DFT-r2SCAN gives Al2MnTi (space group P4/mmm, tetragonal) a theoretical bandgap energy of 0.00 eV.

r2SCAN+D3(BJ) predicts that C26H8F4N4S2 (space group P2_1/c, monoclinic) (at 0.5 GPa) has a cell volume per atom of 11.1 A^3/atom. Experimentally, C26H8F4N4S2 (P21/c) at ambient pressure has a volume of 12.05 Å³/atom (298 K, diffraction).